| Element | Ionization energy (eV) |
|---|---|
| potassium (K) | 4.34 |
| calcium (Ca) | 6.11 |
| scandium (Sc) | 6.56 |
| titanium (Ti) | 6.83 |